DFT results

Within DFT-r2SCAN, Ba2Au4In3Ge [P-4m2] is found to have a nearest neighbours (Au–Ge) of 2.76 Å, a nearest neighbours (Au–In) of 2.76 Å and a nearest neighbours (Ba–In) of 3.62 Å.
YBe13 [Fm-3c] was studied in DFT-r2SCAN, where its interband ε2 (0.5 eV) equals 51, its interband ε2 (0.75 eV) equals 19, its interband ε2 (1 eV) equals 14, its interband ε2 (1.25 eV) equals 14, its interband ε2 (1.5 eV) equals 14 and its interband ε2 (2 eV) equals 17.
Ca3Rh4Sn4 [I-43m] was studied in DFT-r2SCAN, where its density equals 6.57 g/cm³, its energy above competing phases equals 19 meV/atom, its cohesive energy equals 4.42 eV/atom and its states at Fermi level equals 0.41 per eV per atom.
Within r2SCAN+rVV10, MgAl2Se4 [I-42m] (at 600 kelvin) is found to have a median free path (heat carriers) of 33 nm, a median speed (heat carriers) of 2.3 km/s and a median lifetime (heat carriers) of 13 ps.
Within PBE0, an oxygen–gallium divacancy in InGaZnO4 [P2/m] (ordered alloy structure) (remark: v_Ga can rearrange into a lower defect) is found to have a binding energy (positive if they attract) (v_Ga(-3) + v_O(+2) → v_Ga–v_O(-1)) of 3.11 eV.
Within r2SCAN+rVV10, Pm-3m Ni3Ge(110) on P-3m1 CaZn2P2(0001) (remark: this method failed a lab check: work of separation) is found to have a work of separation of 3.09 J/m².
HfCu3 [Pmmn] was studied in DFT-r2SCAN, where its states at the Fermi level equals 0.49 per eV per atom.
Within DFT-r2SCAN, Zr3Ni12In [P4/mmm] is found to have a bulk modulus of 184 GPa.
Within DFT-HSE06, Ag2CuHgCl6 [P1] is found to have a calculated band gap of 2.05 eV.
Within SCAN, K4NaLiB2P4 [Cm] is found to have an onset of strong absorption (10 per μm) of 2.669 eV, a reflectance at 589 nm of 20.15 %, a refractive index at 589 nm of 2.629, an extinction coefficient at 589 nm of 0.000, a refractive index at 193 nm of 1.696 and an extinction coefficient at 193 nm of 1.209.
Within DFT-PBEsol, Cr2Se3 [P-31c] (+1% (0001) biaxial strain) is found to have a density of states within about 0.4 eV of the Fermi level of 0.354 states/eV per atom, a spin polarisation near the Fermi level of 75.82 %, a largest spin moment on one atom of 2.983 μB, an energy relative to the unstrained cell of 1.354 meV/atom and a mean in-plane stress, positive in tension of 1.209 GPa. In experiments on unstrained Cr2Se3 (R-3), the ordered moment is 2.6 μB (for Cr, 6.5 K, quoted from the magnetic structure study of Adachi et al.).
CsTlPdBr4 [Pmmm] was studied in r2SCAN+rVV10, where its mean electron mass equals 0.95 m_e.
Ba2LaInO5 [Cmc21] was studied in DFT-r2SCAN, where its nearest neighbours (In–O) equals 2.08 Å, its nearest neighbours (La–O) equals 2.38 Å and its nearest neighbours (Ba–O) equals 2.65 Å.
Within AM05, GaY2Ag [Fm-3m] is found to have a density of states within about 0.2 eV of the Fermi level of 0.835 states/eV per atom and a mean Fermi velocity of 2.398 10⁵ m/s.
Within DFT-r2SCAN, Mg4IrIn3 [P4/mmm] is found to have a reflectance (450 nm) of 74 %, a reflectance (550 nm) of 73 %, a reflectance (633 nm) of 79 % and a reflectance (650 nm) of 79 %.
Within DFT-HSE06, the (001) surface of Sr6Sc2Al4O15 [C2] (ending in half a plane of Sr over O, from the bulk band edges) is found to have a surface ionization energy of 5.23 eV.
BiOI(001) (P4/nmm) on top of ScAlN2(010) (Pmc21) [wurtzite (10-10)] was studied in r2SCAN+rVV10, where its work of separation equals 0.489 J/m², its shortest distance across equals 3.08 Å and its interface dipole equals 0.853 eV.
Within r2SCAN+rVV10 with HSE06 band edges, CdP2(110) (Pna21) on CuGaS2(101) (I-42d) is found to have a valence offset (film less substrate) of 0.12 eV and a conduction offset (film less substrate) of 0.05 eV.
Bi2SnS4 [C2/m] was studied in r2SCAN+rVV10, where its distance to the next valence band equals 1.02 eV.
Within r2SCAN+U and HSE06, Sr3Mn2TiO9 [P-3m1] is found to have an electronic permittivity of 6.13, an ionic permittivity of 47.6, a refractive index of 2.48, a birefringence of 0.001, a reflectance below the gap of 0.180 and an electronic polarisability of 25.5 Å³ per formula unit.
Sn2O(C4O4)·H2O [C2/m] was studied in r2SCAN+rVV10, where its bulk modulus equals 36 GPa.
Hf2RhCu3 [P4mm] (8 GPa) was studied in PET-OMat-S (machine-learned potential) (remark: without LO-TO splitting), where its top optical phonon equals 211 cm-1.
Within DFT-r2SCAN, EuBe2(BO3)2 [Fddd] is found to have a distance to the next valence band of its spin of 0.00 eV.
FeAu [P4/mmm] was studied in DFT-r2SCAN, where its electrons per atom (filled shells, Fe 3d) equals 6.6, its band centre from the Fermi level (filled shells, Fe 3d) equals -3.07 eV, its electrons per atom (filled shells, Au 5d) equals 9.7 and its band centre from the Fermi level (filled shells, Au 5d) equals -5.22 eV.